Computed values

Calculations on YPtGa<sub>4</sub> in Cmcm, orthorhombic with r2SCAN yield a density of 8.59 g/cm³, a cohesive energy of 4.23 eV/atom and a states at Fermi level of 0.26 per eV per atom.

Calculations on Rb<sub>2</sub>CuTaSe<sub>4</sub> in Fddd, orthorhombic with r2SCAN+rVV10 yield a magnetic moment of 0.00 μB per atom.

Calculations on VTiC in R3m, rhombohedral with PBEsol yield a bulk modulus of 183 GPa.

Calculations on ZnICl in Pna21 with r2SCAN yield an electronic permittivity by r2SCAN of 3.30.

With r2SCAN, we obtain for CoNi<sub>2</sub>Al<sub>4</sub> in P4/mmm, tetragonal a magnetic moment of 0.00 μB per atom.

Calculations on Bi<sub>3</sub>O<sub>2</sub>SI<sub>3</sub> in P4mm, tetragonal with r2SCAN+rVV10 yield a density of 7.20 g/cm³, an energy above competing phases of 66 meV/atom and a cohesive energy of 3.14 eV/atom.

With PBEsol, we obtain for O3-CoLiO2 (+0.75% biaxial strain in the (0001) plane) a lowest optical phonon at the zone centre (negative if imaginary) of 240.5 cm⁻¹, a mean lattice thermal conductivity at 300 K of 26.17 W/(m K), a lattice thermal conductivity across the c axis at 300 K of 35.59 W/(m K), a lattice thermal conductivity along the c axis at 300 K of 7.344 W/(m K) and a mean lattice thermal conductivity at 300 K with a single isotope of each element of 26.64 W/(m K). In the lab, unstrained CoLiO2 (R-3m) shows a thermal conductivity of 4 W/(m K) (polycrystal, 280 K, steady-state).

Calculations on ordered K<sub>2.5</sub>Na<sub>0.5</sub>OBr in Amm2, orthorhombic with HSE06 yield a computed band gap of 2.50 eV.

Calculations on CsCl-type VTc with PBE yield a volume of 13.8 Å³ per atom. When VTc (Pm-3m) is measured, the volume is 13.84 Å³/atom (diffraction).

Calculations on Ir<sub>2</sub>Pt<sub>3</sub>Al<sub>2</sub>P in P-42m, tetragonal with r2SCAN yield a magnetic moment of 0.00 μB per atom.

Calculations on B1 SrTe (external pressure of 2 GPa) with HSE06 yield a computed band gap of 2.23 eV. Experimentally, SrTe (Fm-3m) at ambient pressure has a smallest direct gap of 3.6 eV (optical spectroscopy).

Calculations on Rb<sub>2</sub>Sn<sub>2</sub>O<sub>3</sub> in R-3m, rhombohedral with r2SCAN yield an electron effective mass of 0.48 electron masses.